Computed values

According to PBEsol, CuIrSc2 [Fm-3m] ((110) in-plane biaxial strain of +0.8%) has a lowest optical phonon frequency at Γ (imaginary shown as negative) of 97.89 cm⁻¹.
According to r2SCAN+rVV10 with HSE06 band edges, a Re atom occupying a Mo lattice site in 2H-MoSe2 has a charge-state transition level (+/0) referenced to the VBM of 1.04 eV, a donor ionization energy (+/0) of 0.35 eV, an acceptor ionization energy (0/−) of 1.34 eV and a charge-state transition level (0/−) under the CBM of 0.05 eV.
At the r2SCAN shifted to the HSE06 gap level, Ba2SrWN4 [Pmn21] shows a long-wavelength limit of the optical refractive index n∞ of 2.26, an electronic contribution to the dielectric constant of 5.12, a refractive index at 589 nm of 2.39, a Δn(λ → ∞) of 0.029, a Δn(589 nm) of 0.043 and an absorption threshold for vertical transitions at α = 1 μm⁻¹ of 3.02 eV.
According to r2SCAN, Cd3MgSTe3 [R3m] has an orientationally averaged effective hole mass (harmonic average) of 0.271 m0.
At the r2SCAN+rVV10 level, HfO2(110) [Pca2_1] covered by TaSe3(001) [P2_1/m] (remark: this method failed a lab check: work of separation) shows a work of separation per unit area of 0.58 J/m².
According to r2SCAN, Hg3BeTe4 [I-42m] has a shear modulus G of 18 GPa and a Young's modulus of elasticity of 48 GPa.
At the HSE06 with spin–orbit coupling level, free holes in MgSSeZn [P3m1] shows a maximum S²σ/τ at 300 K for abs(S) ≥ 100 μV/K of 5.2 ×10¹⁰ W/(m K² s).
According to r2SCAN+rVV10, Br5KPu2 [Immm] has a DOS effective mass md* of the conduction band of 7.1 m0, a NC (300 K) of 4.7e+20 per cm³, a CB1–CB2 separation within the CBM spin channel of 0.03 eV, a valence-band hole effective mass of 11 m0, a DOS effective mass m*_DOS (holes) of 16 m0 and an effective density of states in the valence band at 300 K of 1.6e+21 per cm³.
At the r2SCAN level, Ba6IrAu3 [P21/c] shows a density of states at the Fermi level with spin-orbit coupling of 0.59 per eV per atom.
According to PBEsol, O6SrTa2 [P-31m] has a lowest optical phonon frequency at Γ (imaginary shown as negative) of 25.55 cm⁻¹, a Tr(κL)/3 at 300 K of 4.560 W/(m·K), a κ_lat ⊥ c at 300 K of 5.435 W/(m·K), a c-axis phonon thermal conductivity κph at T = 300 K of 2.809 W/(m·K) and an orientation-averaged phonon thermal conductivity at 300 K for isotopically pure material of 4.563 W/(m·K).
According to r2SCAN+rVV10, GeMnSr [P4/nmm] (remark: without LO-TO splitting) has a highest-frequency Γ mode without LO–TO splitting of 217 cm⁻¹.
At the r2SCAN+rVV10 level, As3Sn4 [R-3m] shows an intensity reflection coefficient at 450 nm of 77 %, an intensity reflection coefficient at 550 nm of 77 %, an intensity reflection coefficient at 633 nm of 73 % and an intensity reflection coefficient at 650 nm of 74 %.
According to r2SCAN, a chemically disordered alloy of Ca0.65Sr0.35WO4 [I4_1/a] has a mean atomic volume of 13.6 Å^3/atom.
At the r2SCAN level, Li3PaSe6Sn2 [C2/m] shows a DOS effective mass md* of the conduction band of 19 m0, a NC (300 K) of 2.1e+21 per cm³, an energy offset of the second conduction band from the first of 0.08 eV, a valence-band hole effective mass of 0.50 m0, a DOS effective mass m*_DOS (holes) of 0.75 m0 and an effective density of states in the valence band at 300 K of 1.6e+19 per cm³.
According to rVV10, C12H12O4 [C2/m] (4.5 GPa) has a mean atomic volume of 7.3 Å^3/atom. Experimentally, C12H12O4 (C2/m) at ambient pressure has a volume of 9.20 Å³/atom (293 K, diffraction).
According to r2SCAN+rVV10, CoAl(110) in contact with Zr-ended Zr2SnC(0001) has an interface separation energy of 4.26 J/m², a min(W_sep, 2γ_metal) of 4.26 J/m², a wetting angle θ of 54 degrees and an interfacial spacing d of 2.41 Å.
According to r2SCAN with HSE06 band edges, a Cu-site vacancy in AlCu2GaO4 [P-3m1] has an acceptor ionization energy (0/−) of 0.16 eV and a charge-state transition level (0/−) under the CBM of 2.73 eV.
At the r2SCAN level, NaLaP4O12 [P21/c] shows an avg. Bader vol. (Na) of 9.2 Å³, an avg. Bader vol. (La) of 18.1 Å³, an avg. Bader vol. (P) of 2.8 Å³ and an avg. Bader vol. (O) of 16.4 Å³.
According to r2SCAN, the 4H-SiC(000-1)/ScZn12 interface has an interface energy of 1.63 J/m².
At the r2SCAN level, MgRu6Zr5 [P-3m1] shows a D_calc of 8.90 g cm⁻³, a formation energy ΔEcp relative to the most competing phases of -23 meV per atom, a cohesive energy per atom of 6.30 eV per atom and a density of states at the Fermi level of 0.34 per eV per atom.
At the r2SCAN+rVV10 level, BaRb2Se4Th [P2/m] shows a DOS effective mass md* of the conduction band of 0.89 m0, a NC (300 K) of 2.1e+19 per cm³, an energy offset of the second conduction band from the first of 0.77 eV, a valence-band hole effective mass of 1.1 m0, a DOS effective mass m*_DOS (holes) of 1.6 m0 and an effective density of states in the valence band at 300 K of 5.3e+19 per cm³.
At the r2SCAN+rVV10 level, the (110) surface of AgSn2Se3 [Immm] shows a γ_surf of 0.47 J/m².
At the r2SCAN+rVV10 level, CdSe(110) [F-43m] covered by CrB4(001) [Pnnm] shows a smallest cross-interface atomic separation of 2.08 Å and an interfacial dipole energy of 0.13 eV.
According to r2SCAN, NiSi on Si(111), with segregated Te has an interface energy of 1.27 J/m².
According to r2SCAN+rVV10, C8H5N4NaO4 [P-1] has a 24 component of the elastic stiffness tensor in Voigt notation of 6.5 GPa, a 25 component of the elastic stiffness tensor in Voigt notation of -7.6 GPa, a 26 component of the elastic stiffness tensor in Voigt notation of 3.5 GPa, a 34 component of the elastic stiffness tensor in Voigt notation of 4.4 GPa, a 35 component of the elastic stiffness tensor in Voigt notation of -9.8 GPa and a 36 component of the elastic stiffness tensor in Voigt notation of 1.5 GPa.
At the r2SCAN level, a random alloy of Gd0.375Y0.625TaO4 [C2/c] shows a mean atomic volume of 12.4 Å^3/atom.
At the phonons alone in PBEsol, with the spins held in order, at 300 K level, Co3Fe13 [Pm-3m] shows a resistivity due to electron-phonon scattering at 300 K of 8.20 uOhm cm and an electronic mean free path ℓ (300 K, phonon scattering only) of 12.5 nm.
At the HSE06 level, AgMg2InS4 [Cm] shows a calculated smallest direct gap of 1.74 eV.
At the r2SCAN+U level, CrFeO6Y2(10-1) surface [P2_1/c] (terminated by 2 O over O, from the bulk band edges) shows a surface electron affinity of 3.29 eV.
According to HSE06, Br6Pu2Sc [C2/m] has a calculated electronic band gap of 0.87 eV.
At the PBEsol level, ZnMoO4 [P21/c] (-1.5% biaxial strain in the (001) plane, other dimensions held) shows a strain-induced change in total energy of 1.025 meV per atom and a mean in-plane stress σ∥ (positive = tensile) of -0.330 GPa.
At the PET-OMAD-S (machine-learned potential) level, WGe2 [I4/mmm] shows an elastic tensor component C44 of 136.1 GPa, a VRH Poisson's ratio of 0.202, a speed of sound (longitudinal, polycrystalline) of 5.516 km s⁻¹, an aggregate shear-wave velocity VS of 3.369 km s⁻¹ and an elastic Debye temperature θD of 450.1 K.